double perovskite Ba2ZnMoO6 by r2SCANh -> calculated E_g 3.43 eV
monoclinic NaLaGeSe4 (P21) by hybrid DFT (HSE06) -> calculated E_g 2.48 eV
cubic ZnAl (Fd-3m) by DFT-LDA -> calculated E_g 0.00 eV
orthorhombic Na2(ClO4)F (Ima2) by DD-r2SCANH -> calculated E_g 11.20 eV
RbPbCl3 (P4/mbm) by hybrid DFT (HSE06) -> calculated E_g 4.29 eV
RbLuS2 (R-3m) by r2SCAN+rVV10 -> calculated E_g 2.58 eV; vs lab value: RbLuS2 (R-3m): band gap = 4.0 eV (doped, band edge in photoluminescence excitation)
monoclinic K2NbO3(OH) (P21) by hybrid DFT (HSE06) -> calculated E_g 3.40 eV
monoclinic LuOAt (P21/c) by r2SCAN+D4 -> calculated E_g 3.17 eV
monoclinic Zr5S9Cl2 (C2/m) by DFT (r2SCAN) -> calculated E_g 1.07 eV
Zr2V3Co (P63/mmc) by DFT (PBE) -> calculated E_g 0.00 eV
trigonal CdZnS2 (P3m1), under biaxial strain of +2.4% in the (0001) plane by hybrid DFT (HSE06) -> calculated E_g 2.43 eV
rhombohedral LaBO3 (R3m) by DFT (r2SCAN) -> calculated E_g 4.40 eV
orthorhombic BaAl2S4 (Fddd) by DFT (r2SCAN) -> calculated E_g 4.08 eV; vs lab value: BaAl2S4 (cubic, Pa-3): band gap = 4.1 eV
monoclinic PbBeGeO4 (Cm) by DD-r2SCANH with spin-orbit coupling -> calculated E_g 5.89 eV
orthorhombic Sr4ZrN4 (Cmcm), spin-paired calculation by DFT (PBE) -> calculated E_g 1.01 eV
tetragonal RbLiWO4 (I-4) by hybrid DFT (HSE06) -> calculated E_g 6.50 eV
Ga2HfTe4 (R-3m) by hybrid DFT (HSE06) -> calculated E_g 0.47 eV
smithsonite (ZnCO3) (R-3c) by PBE+D3(BJ) -> calculated E_g 3.69 eV
monoclinic ZnGeAsP (Cc) by DD-r2SCANH with spin-orbit coupling -> calculated E_g 1.53 eV
orthorhombic CaMgGe (Pnma) by r2SCAN+rVV10 -> calculated E_g 0.18 eV
monoclinic Y3CuO6 (C2/m) by r2SCAN+rVV10 -> calculated E_g 1.20 eV
cubic BaZrF6 (Fm-3m) by hybrid DFT (HSE06) -> calculated E_g 9.16 eV
rhombohedral CsWF6 (R-3) by HSE06+D3 -> calculated E_g 2.17 eV
tetragonal SrCrHO2 (P4/mmm) by DFT (r2SCAN) -> calculated E_g 0.85 eV